Simulation summary

r²SCAN+rVV10 run on Ra₂PoSe₂ (I4/mmm) finished: volume per atom = 37.6 A^3/atom
r²SCAN+rVV10 run on CsSrI₃ (Cmcm) finished: volume per atom = 46.7 A^3/atom
r²SCAN run on La2Ni4AuSi3 (P-4m2) finished: volume per atom = 16.7 A^3/atom
r²SCAN run on Sc₈P₃Se₄S (R3̄m) finished: volume per atom = 19.5 A^3/atom
r²SCAN run on Ni₄Pd₁₅Au (P4/mmm) finished: volume per atom = 14.4 A^3/atom
r²SCAN run on D03 Cu₃Sb finished: volume per atom = 14.7 A^3/atom
r²SCAN run on Li4Ba3Sn8 (C2/m) finished: volume per atom = 28.6 A^3/atom
Stillinger-Weber (force field) run on Cd₃Hg₂SeTe₄ (I4̄m2) finished: volume per atom = 32.7 A^3/atom
r²SCAN+D3(BJ) run on C₃₀H₃₂N₂O₂ (P1̄), at a pressure of 2 GPa finished: volume per atom = 7.6 A^3/atom [measured: C30H32N2O2 (P-1) at ambient pressure: volume = 9.14 Å³/atom (293 K, diffraction)]
r²SCAN run on Zr₁₂AuAl₃ (P4/mmm) finished: volume per atom = 20.9 A^3/atom
GGA-PBEsol run on RhCo₄Al₅ (P4/mmm) finished: volume per atom = 11.6 A^3/atom
rMS-RPBEl run on NbMoCN (R3m), at a pressure of 5 GPa finished: volume per atom = 10.6 A^3/atom